{"formula": "trigonal LuLiS₂", "sg": "P3̄m1, #164", "xc": "r²SCAN+rVV10", "calculated VBM–CBM gap [eV]": 2.27}
{"formula": "beta-YDS(110) surface", "sg": "C2/m, #12", "case": "16.1 Å thick film", "xc": "HSE06@PBE", "calculated VBM–CBM gap [eV]": 5.97}
{"formula": "L12 scandium trialuminide", "case": "external pressure of 2.5 GPa", "xc": "GGA-PBEsol", "calculated VBM–CBM gap [eV]": 0.00}
{"formula": "tetragonal rutile stannic oxide", "xc": "HSE06@PBE", "calculated VBM–CBM gap [eV]": 2.34, "expt.": "band gap 3.5 eV (n-type electrode)"}
{"formula": "CsCl-type caesium auride", "xc": "HSE", "calculated VBM–CBM gap [eV]": 1.17, "expt.": "optical gap 2.6 eV (CsCl type, 298 K)"}
{"formula": "alpha-bismuth trioxide", "sg": "P2₁/c, #14", "xc": "HSE", "calculated VBM–CBM gap [eV]": 3.26, "expt.": "band gap 2.9 eV"}
{"formula": "trigonal Hf₂N₂S", "sg": "P3̄m1, #164", "case": "external pressure of 12 GPa", "xc": "HSE06@PBE", "calculated VBM–CBM gap [eV]": 1.86}
{"formula": "rhombohedral NbTaAg₂O₆", "sg": "R3, #146", "xc": "r²SCAN", "calculated VBM–CBM gap [eV]": 2.32}
{"formula": "BaPb3S4", "sg": "Pm-3m", "xc": "HSE", "calculated VBM–CBM gap [eV]": 1.08}
{"formula": "3C-carborundum", "case": "+1% uniaxial strain parallel to [110]", "xc": "PBE+D3(BJ)", "calculated VBM–CBM gap [eV]": 1.31, "expt.": "unstrained SiC (3C, F-43m): band gap 2.2 eV (298 K)"}
{"formula": "hexagonal PtNa₂", "sg": "P6/mmm, #191", "xc": "GGA-PBE", "calculated VBM–CBM gap [eV]": 0.00}
{"formula": "cubic YTlCs₂F₆", "sg": "Fm3̄m, #225", "xc": "HSE", "calculated VBM–CBM gap [eV]": 6.00}
{"formula": "brezinaite (Cr₃S₄)", "xc": "HSE", "calculated VBM–CBM gap [eV]": 0.00}
{"formula": "cubic Ag₂Li", "sg": "Fd3̄m, #227", "case": "+1% equibiaxial strain in (001)", "xc": "GGA-PBE", "calculated VBM–CBM gap [eV]": 0.00}
{"formula": "monoclinic Bi₄SeS₅", "sg": "P2₁/m, #11", "xc": "GGA-PBEsol", "calculated VBM–CBM gap [eV]": 1.04}
{"formula": "tetragonal AlGaTe₂", "sg": "I4cm, #108", "xc": "HSE", "calculated VBM–CBM gap [eV]": 0.62}
{"formula": "lonsdaleite elemental silicon", "case": "[11̄00]–[112̄0] shear strain: +1.5%", "xc": "HSE06@PBE", "calculated VBM–CBM gap [eV]": 0.79, "expt.": "unstrained Si (4-layer polytype, P63/mmc): band gap 1.2 eV (optical transmission)"}
{"formula": "rhombohedral AlNaS₂", "sg": "R3̄m, #166", "xc": "DD-RSH-CAM", "calculated VBM–CBM gap [eV]": 4.25}
{"formula": "monoclinic NbHfYO₆", "sg": "Pc, #7", "xc": "GGA-PBE", "calculated VBM–CBM gap [eV]": 3.45}
{"formula": "monoclinic HgLiB₃O₆", "sg": "P2₁, #4", "xc": "HSE", "calculated VBM–CBM gap [eV]": 5.23}
{"formula": "CsAgBr2", "sg": "Cmcm", "xc": "DD-RSH-CAM with spin-orbit coupling", "calculated VBM–CBM gap [eV]": 4.94}
{"formula": "monoclinic KSbSe₂", "sg": "C2/c, #15", "xc": "HSE", "calculated VBM–CBM gap [eV]": 1.78}
{"formula": "tetragonal zinc orthogermanate", "sg": "I4̄2m, #121", "xc": "HSE", "calculated VBM–CBM gap [eV]": 3.99, "expt.": "Zn2GeO4 (R-3): band gap 4.68 eV"}
{"formula": "B1 indium(III) antimonide", "xc": "HSE03", "calculated VBM–CBM gap [eV]": 0.00, "expt.": "InSb (sphalerite, F-43m): band gap 0.18 eV (at Γ)"}